Simulation summary

* IrRhCoCu(11-20) surface (P3m1), film 4.0 angstroms in thickness: HSE theoretical band gap Eg 0.00 eV
* ordered TiSe1.5Te0.5 (P-6m2), +1.2% uniaxial deformation along [0001]: rSCAN theoretical band gap Eg 0.00 eV
* Sc2Zr8O19 (P-4m2): HSE theoretical band gap Eg 4.13 eV
* bismuth tellurium chloride (BiTeCl) (P3m1): HSE theoretical band gap Eg 1.87 eV [observed: BiTeCl (polar hexagonal layered, P63mc): band gap = 0.7 eV (optical spectroscopy)]
* LaRuSiN (P4/nmm): HSE theoretical band gap Eg 0.00 eV
* InGeBr3 (Cmcm): HSE theoretical band gap Eg 2.40 eV
* Tl4HgCl4 (I4/m): HSE theoretical band gap Eg 2.63 eV
* Rb2VBr2I4 (I4/mmm): HSE theoretical band gap Eg 1.21 eV